crystal	space group	system	method	remark	result	expt.
LaLu2TaO7	Cmcm	-0.75% biaxial strain in the (001) plane	HSE06	-	computed smallest direct gap 5.370 eV; median energy of the optical transitions 10.69 eV	-
WOCl4	I4	+1% biaxial strain in the (001) plane, other dimensions held	HSEsol	-	computed smallest direct gap 2.979 eV	-
ordered CdS0.6Te0.4	I-4m2	-	HSE06	-	computed smallest direct gap 1.366 eV	-
ordered GaP0.4As0.6	Cm	at 6 GPa	HSE06	-	computed smallest direct gap 2.349 eV	GaP0.4As0.6 (alloy, F-43m) at ambient pressure: band gap 1.91 eV (300 K)
Sr2Bi2O2S3	C2/m	-	DD-r2SCANH+SOC	-	computed smallest direct gap 2.020 eV	-
Pb2F2ClBr	P4mm	-	M11	-	computed smallest direct gap 9.023 eV	-
C2INO	P-1	-	HSE06+D3	-	computed smallest direct gap 3.557 eV	-
PdCl4	I4_1md	-	HSE06	doubtful	computed smallest direct gap 1.290 eV	-